boron nitride in F-43m | GW (G₀W₀@PBEsol) | theoretical band gap 5.98 eV; vs observed: band gap 6.0 eV (cubic)
gadolinium scandium oxide in P3m1, 3 + 3 superlattice | B3LYP+D3(BJ)-ATM (remark: doubtful: the k-points may have missed a band edge, or a crossing of bands) | theoretical band gap 5.45 eV
mercury palladium iodide (HgPdI₃) in P-1 | hybrid DFT (HSE06) | theoretical band gap 1.09 eV
zinc blende ZnS, at 7.5 GPa | GW (G₀W₀@PBEsol) | theoretical band gap 3.74 eV; vs observed: ZnS (sphalerite, F-43m) at ambient pressure: band gap 3.6 eV (at Γ)
Cd2SeTe in P-4m2 | DFT (LDA) | theoretical band gap 0.28 eV
TmAgSe2 in P212121 | hybrid DFT (HSE06) (remark: 4f levels left out) | theoretical band gap 2.02 eV
lithium hydride in Fm-3m, at 20 GPa | GW (G₀W₀@LDA) | theoretical band gap 4.17 eV
LaNi2As2 in I4/mmm | DFT (r2SCAN) | theoretical band gap 0.00 eV
tantalum osmium phosphide (TaOsP) in Pnma | DFT (PBE) | theoretical band gap 0.00 eV
barium nickel fluoride (Ba₂Ni₃F₁₅) in P1 | r2SCAN+U | theoretical band gap 0.77 eV
MgBeSiO₄ in I-4, start: r²SCAN | GW (G₀W₀@r2SCAN) | theoretical band gap 8.69 eV
Na₂MgSiS₄ in I-4 | hybrid DFT (HSE06) | theoretical band gap 4.54 eV
potassium lithium iron chloride (K₂LiFeCl₆) in P2₁/c | r2SCAN+U+rVV10 | theoretical band gap 0.57 eV
cesium barium fluoride (CsBaF₃) in R3c | hybrid DFT (HSE06) | theoretical band gap 7.64 eV
2H-plumbous iodide | G0W0 with spin-orbit coupling | theoretical band gap 2.61 eV; vs observed: band gap 2.32 eV (298 K, direct)
Rh2Ge3Te3 in R-3 | hybrid DFT (HSE06) | theoretical band gap 0.71 eV
LiBSiO₄ in I-4, at 5 GPa | HSEsol | theoretical band gap 8.69 eV
(NH₄)₂S₄ in I-42d | DD-RSH-CAM | theoretical band gap 4.76 eV
Bi3SbSe2Te4 in Pm | PBE+D3(BJ) (remark: doubtful: the gap is so narrow that the bands may be crossed or inverted) | theoretical band gap 0.12 eV
sodium iodide in Fm-3m | GW (G₀W₀@PBE) | theoretical band gap 5.64 eV; vs observed: band gap 5.86 eV
magnesium cadmium calcium sulfide (Mg₂CdCaS₄) in Cm | SCAN | theoretical band gap 2.98 eV
Y2WO6 in P2/c | hybrid DFT (HSE06) | theoretical band gap 4.93 eV
TlAg5Se3 in P4/nbm | hybrid DFT (HSE06) | theoretical band gap 0.25 eV
rubidium tetrachlorocuprate(II) in P2₁/c | r2SCAN+rVV10 | theoretical band gap 1.31 eV
indium monoiodide in Cmcm | HSE06@PBE | theoretical band gap 1.72 eV
rock-salt PbSe in Fm-3m | SCAN | theoretical band gap 0.57 eV; vs observed: band gap 0.27 eV (powder, diffuse reflectance)
Lu(SeO₃)F in P2₁/m | hybrid DFT (HSE06) | theoretical band gap 5.29 eV
Au2HgIn3 in Pn-3m | DFT (r2SCAN) | theoretical band gap 0.00 eV
LuScCm₂O₆ in P2₁/c | DFT (r2SCAN) | theoretical band gap 4.12 eV
magnesium zinc oxide (MgZn₂O₃) in I-4m2, +1.5% uniaxial strain along [001] | B3LYP | theoretical band gap 3.57 eV; vs observed: MgZn2O3 (alloy, P63mc): band gap 3.99 eV (film, optical transmission)
radium barium hafnium oxide (RaBaHf₂O₆) in Fm-3m, start: r²SCAN | GW (G₀W₀@r2SCAN) | theoretical band gap 5.69 eV
antifluorite Li2Se in Fm-3m, at 1.5 GPa | GW (G₀W₀@PBE) | theoretical band gap 4.36 eV